Calculated properties

* Bi2HgO4 (No. 12): r2SCAN+rVV10 in-plane electron effective mass 0.65 m0, electron effective mass for density of states calculations 1.2 m0, effective DOS Nc (T = 300 K) 3.3e+19 per cm³, energy separation between the two lowest conduction bands 0.26 eV, hole effective mass mp* 1.2 m0, in-plane hole mass 1.2 m0
* Ca4GeN4 (No. 2): r²SCAN static εr 16
* NbFe4Au (No. 216): r2SCAN + SOC Nb orbital magnetic moment (spin quantization axis along a) -0.029 μ_B, Fe orbital magnetic moment (spin quantization axis along a) 0.043 μ_B, Au orbital magnetic moment (spin quantization axis along a) 0.033 μ_B
* TiCoIr2 (No. 123): r²SCAN magnetic transition temperature from mean-field theory (MFT) 590 K, Weiss temperature -307 K, bandwidth of spin-wave excitations 351 meV, largest spin-wave velocity 97 km s⁻¹
* Fm-3m terbium nitride (100)/F-43m boron phosphide (110) interface: r2SCAN+rVV10 interface separation energy 0.65 J m⁻², minimum interfacial distance 2.95 Å, interface dipole barrier -1.36 eV
* TlPuO4 (P21/c): HSE theoretical band gap Eg 2.9 eV
* palladium in copper: r²SCAN SFE slope dγ_SF/dc 0.920 mJ/m² per at.%, pure-metal stacking-fault energy 51.1 mJ/m², volume change per solute atom 4.03 Å3
* Na4Np3PuTe8 (No. 166): r2SCAN+rVV10 energy above hull (E_hull) 0.0 meV/atom, cohesive energy 4.04 eV/atom, density 6.58 g/cm3
* Y2HfInN (No. 123): r²SCAN modulus of the Hf atomic spin moment with SO coupling 0.16 μ_B, net spin magnetisation including spin-orbit coupling 0.75 μB per formula unit
* AgGaSiSe4 (No. 82), vanadium-for-Ga substitution: HSE donor level (+1/0) above Ev 0.06 eV, donor ionization energy (+1/0) 2.58 eV, acceptor ionization energy (0/-1) 1.61 eV, acceptor level (0/-1) below Ec 1.03 eV
* Sc3Rh3Fe2CoCd3 (No. 44): GGA-PBEsol enthalpy of formation -0.2 eV/atom
* MnCu4Au (Cmmm): r²SCAN enthalpy of formation -0.1 eV/atom
* MoSeS(0001) surface (No. 164), outermost layer S, subsurface Mo, from the bulk band edges: r2SCAN+rVV10 surface IP 5.5 eV
* Ba2TeBr2 (P-3m1): r2SCAN+rVV10 electron effective mass for density of states calculations 1.3 m0, effective DOS Nc (T = 300 K) 3.7e+19 per cm³, energy separation between the two lowest conduction bands 1.33 eV, hole effective mass mp* 2.5 m0, DOS effective mass m*_DOS (holes) 5.6 m0, Nv at 300 K 3.3e+20 per cm³
* Ag6Al (R-3): r²SCAN electron occupation of the 4d subshell per silver atom 9.8, Ag 4d-band center vs. EF (occupied states) -5.00 eV, electron occupation of the 3p subshell per aluminum atom 2.7, Al 3p-band center vs. EF (occupied states) -3.33 eV
* Sr2MgCrN4 (No. 59), hole carriers: r2SCAN + SOC (remark: The undoped crystal's own electrons and holes change the coefficient by 10 μV/K or more up to 10¹⁸ per cm³ at 900 K, and the second set's often at heavier doping and lower temperature too. Those values hang on the gap, and on giving electrons and holes the same relaxation time. r2SCAN usually makes a gap too narrow. HSE06 gives these bands a gap of 1.97 eV) thermoelectric power at 600 K and a carrier density of 1e+18 cm⁻³ 731 uV/K, thermoelectric power at 600 K and a carrier density of 1e+19 cm⁻³ 533 uV/K, thermoelectric power at 600 K and a carrier density of 1e+20 cm⁻³ 338 uV/K, thermoelectric power at 600 K and a carrier density of 1e+21 cm⁻³ 166 uV/K
* FeCrTe4 (No. 10): r2SCAN+rVV10 electron occupation of the 3d subshell per iron atom 6.7, Fe 3d-band center vs. EF (occupied states) -2.94 eV, electron occupation of the 3d subshell per chromium atom 4.9, Cr 3d-band center vs. EF (occupied states) -2.11 eV, electron occupation of the 5s subshell per tellurium atom 1.9, Te 5s-band center vs. EF (occupied states) -11.28 eV
* montebrasite (LiAl(PO4)(OH)): r²SCAN square root of the a-axis mean-square displacement of H at 298 K 0.131 Å, b-axis RMS displacement of H at 298 K 0.157 Å, u_rms,∥c(H, 298 K) 0.135 Å, square root of the a-axis mean-square displacement of P at 298 K 0.054 Å, b-axis RMS displacement of P at 298 K 0.055 Å, u_rms,∥c(P, 298 K) 0.060 Å
* brenkite (Ca2(CO3)F2), CB electrons: r2SCAN + SOC thermoelectric power at 300 K and a carrier density of 1e+18 cm⁻³ -727 uV/K, thermoelectric power at 300 K and a carrier density of 1e+19 cm⁻³ -528 uV/K, thermoelectric power at 300 K and a carrier density of 1e+20 cm⁻³ -331 uV/K, thermoelectric power at 300 K and a carrier density of 1e+21 cm⁻³ -141 uV/K
* SrZn2O3 (No. 71): r²SCAN Vzz at the Sr nucleus 1.57 ×10²¹ V/m², (Vxx − Vyy)/Vzz at the Sr site 0.03, Sr NQCC (absolute value) 11.6 MHz, max. NQR freq. (Sr) 1.94 MHz, Vzz at the Zn nucleus -2.77 ×10²¹ V/m², (Vxx − Vyy)/Vzz at the Zn site 0.65
* V4WCr5 (No. 123): r²SCAN avg. Bader charge (V) 0.48 e, avg. Bader charge (W) -0.41 e, avg. Bader charge (Cr) -0.30 e
* FeCoNi (No. 62): PET-OMat-S (machine-learned potential) (remark: without LO-TO splitting) maximum zone-center phonon frequency (no LO-TO splitting) 291 cm-1
* Ti3TaPd2 (No. 123): r²SCAN plasma energy ħω_p 2.77 eV, rms electron group velocity at EF 2.22 ×10⁵ m/s, resistivity–mean free path product (ρλ) 15.8 ×10⁻¹⁶ Ω m², minimum unscreened plasma frequency 1.84 eV, largest principal plasma frequency 3.13 eV, resistivity–mean free path product along the best axis 12.6 ×10⁻¹⁶ Ω m²
* Ge2W9O27 (No. 8): r2SCAN+U electron occupation of the 2p subshell per oxygen atom 4.9, O 2p-band center vs. EF (occupied states) -5.27 eV
* Ag2Ru2O7 (No. 12): r²SCAN avg. Bader charge (Ag) 0.89 e, avg. Bader charge (Ru) 2.13 e, avg. Bader charge (O) -0.86 e
* YInO3 (No. 206), substitutionally disordered alloy: HSE theoretical SOC-corrected band gap 3.82 eV; vs expt.: undoped YInO3 (P63cm): band gap 3.8 eV (powder, diffuse reflectance edge)
* crystalline Zr3MoC4 on amorphous Al2O3 with 2 O/nm² between them: r²SCAN (remark: a learned potential made the glass; this method failed its lab check) effective work function 3.756 eV
* Cd2Au2AsSb (No. 156): MACE-MPA-0 (machine-learned potential) lowest optical phonon frequency at Γ (imaginary shown as negative) 39.08 cm-1
* Pd2Cu3 (No. 12): r²SCAN enthalpy of formation -0.1 eV/atom
* Ag3V4O12 (No. 1): r2SCAN+U enthalpy of formation -1.8 eV/atom
* NiRu4Al5 (P4/mmm): r²SCAN compression modulus 210 GPa
* InAl7N8 (No. 8), Si-for-Al substitution, site 4b at 0.25 0.25 0.5, in equilibrium with the phases into which the crystal would decompose: r2SCAN with HSE06 band edges formation energy (charge +1, Fermi level at VBM) -2.28 eV, formation energy (charge 0, Fermi level at VBM) 2.19 eV